Calculated properties

Formula  Symmetry  System  experiment  Method  Remark  Result
Sc2SbSe(011) slab  No. 59  -  -  r2SCAN meta-GGA  -  surface formation energy 0.84 J/m2
C14H11GdN2O11  P-1  -  -  HSE06 hybrid DFT  -  calculated energy gap 3.78 eV
Nd2Bi  No. 139  -  -  r2SCAN+rVV10  -  formation energy -0.87 eV per atom
Lu4Te3SeS3  No. 5  -  -  vdW-DF-cx  -  volume 26.1 Å³/atom
Rb2CO3  P21/c  holes  -  HSE06 + SOC  The holes are so heavy that they may hop rather than move in bands, which the calculation assumes  peak τ-scaled power factor σS²/τ at 300 K 6.0 ×10¹⁰ W/(m K² s); peak τ-scaled power factor σS²/τ at 600 K 5.2 ×10¹⁰ W/(m K² s); peak τ-scaled power factor σS²/τ at 900 K 4.0 ×10¹⁰ W/(m K² s)
AgGaSnSe4  I-4  -  -  r2SCAN meta-GGA  signs depend on the cell's orientation  SHG coefficient d14 57.0 pm/V; SHG coefficient d31 -5.16 pm/V
TiP contact on 4H-SiC(000-1)  -  -  -  r2SCAN with HSE06 band edges  this method failed its lab check  Schottky barrier to the conduction band 1.79 eV; Schottky barrier to the valence band 1.34 eV
TiMo2RuN4  No. 164  -  -  HSE06 hybrid DFT  -  calculated energy gap 0.00 eV
SrCaYRuO6  No. 7  -  -  r2SCAN meta-GGA  -  average phonon frequency of the Sr atoms 137 cm^-1; average phonon frequency of the Ca atoms 186 cm^-1; average phonon frequency of the Y atoms 202 cm^-1; average phonon frequency of the Ru atoms 268 cm^-1; average phonon frequency of the O atoms 396 cm^-1
Cs3YTh2S6  No. 12  -  -  r2SCAN+rVV10  -  resistivity × MFP, worst axis 66.0 ×10⁻¹⁶ Ω m²
ScYSe3  P21/m  -  -  GLLB-SC  -  calculated energy gap 2.30 eV
Ba2AmIrO6  Fm-3m  -  -  r2SCAN meta-GGA  -  Am-site μ_spin magnitude (incl. SOC) 4.60 μ_B; Ir-site μ_spin magnitude (incl. SOC) 0.51 μ_B; total ms (with SOC) 3.98 μB per formula unit
Cd5S3Te2  I-4m2  -  -  DFT (PBEsol)  without LO-TO splitting  top zone-centre optical mode 267 cm^-1
PdAuSn2  P-3m1  -  -  DFT (PBEsol)  -  phonon-limited basal-plane resistivity at 300 K 10.89 μΩ·cm; c-axis resistivity due to electron-phonon scattering at 300 K 16.78 μΩ·cm; EPC constant λ 0.463; electron mean free path λ (300 K) 9.626 nm
LaPdP  P63/mmc  holes  -  r2SCAN + SOC  The undoped crystal's own electrons and holes change the coefficient by 10 μV/K or more up to 10²⁰ per cm³ at 300 K, up to 10²¹ at 600 K and up to 10²¹ at 900 K, and the second set's often at heavier doping and lower temperature too. Those values, of which some even have their sign reversed, hang on the overlap, and on giving electrons and holes the same relaxation time. r2SCAN can close a real gap. HSE06 gives these bands no gap  Seebeck coefficient at 300 K and a carrier concentration of 1e+18 cm⁻³ -4 μV/K; Seebeck coefficient at 300 K and a carrier concentration of 1e+19 cm⁻³ -4 μV/K; Seebeck coefficient at 300 K and a carrier concentration of 1e+20 cm⁻³ -3 μV/K; Seebeck coefficient at 300 K and a carrier concentration of 1e+21 cm⁻³ 10 μV/K
P63/mmc Na3P(10-11) on Pca21 HfO2(100)  -  -  -  r2SCAN+rVV10 with HSE06 band edges  -  valence band offset Ev(Na3P) − Ev(HfO2) 3.99 eV; conduction band offset Ec(Na3P) − Ec(HfO2) -0.89 eV
O60La40 glass  -  Ir at the La position (Ir_La)  -  HSE06 hybrid DFT  this method failed its lab check; a learned potential made the glass  σ[ε(+2/+1)] over sites, level referenced to the VBM 0.30 eV; σ[ε(+1/0)] over sites, level referenced to the VBM 0.26 eV; σ[ε(0/-1)] over sites, level referenced to the VBM 0.19 eV; σ[ε(-1/-2)] over sites, level referenced to the VBM 0.34 eV; σ[ε(+2/0)] over sites, level referenced to the VBM 0.14 eV
Cs2KCu2Br6  No. 12  -  -  r2SCAN+U+rVV10  -  volume 35.7 Å³/atom
CaCoPtGe2  No. 119  -  -  r2SCAN meta-GGA  -  principal component of the electric field gradient at the germanium site 5.81 ×10²¹ V/m²; Ge NQCC (absolute value) 27.6 MHz; Ge NQR frequency ν_NQR (highest line) 4.59 MHz
tetragonal CdGeAs2(101) on tetragonal AgInSe2(101), coincidence cell 2  -  -  -  r2SCAN+rVV10 with dielectric-dependent hybrid r2SCAN band edges  this method missed its lab check  valence band offset Ev(CdGeAs2) − Ev(AgInSe2) 0.88 eV; conduction band offset Ec(CdGeAs2) − Ec(AgInSe2) 0.30 eV
FeGeOTe  No. 19  -  -  r2SCAN meta-GGA  -  largest on-site spin moment (sphere-integrated) 3.03 μ_B; average spin splitting in the highest 1 eV of occupied states 0.025 eV; mean spin-splitting energy over the first 1 eV of the unoccupied bands 0.027 eV; energy difference E_non-AM − EAM between the most stable non-altermagnetic and altermagnetic orders 21 meV per magnetic atom
Sc2Ta3C4  No. 12  -  -  r2SCAN meta-GGA  -  number of electrons in occupied 3d states per Sc atom 1.8; occupied Sc 3d band centre relative to EF -2.62 eV; number of electrons in occupied 5d states per Ta atom 3.7; number of electrons in occupied 2p states per C atom 3.4; occupied C 2p band centre relative to EF -3.97 eV
β-silicon nitride  -  diffusion of interstitial Ga, 1+ charge state  -  HSE06 hybrid DFT  this method missed its lab check  migration barrier along [0 0 1] 0.04 eV
Fe2MnAl  P4/mmm  -  Fe2MnAl (Fm-3m): saturation moment per atom = 0.33 μB (spontaneous magnetisation)  r2SCAN + SOC  -  magnetic polarization J (spin only) 1.86 T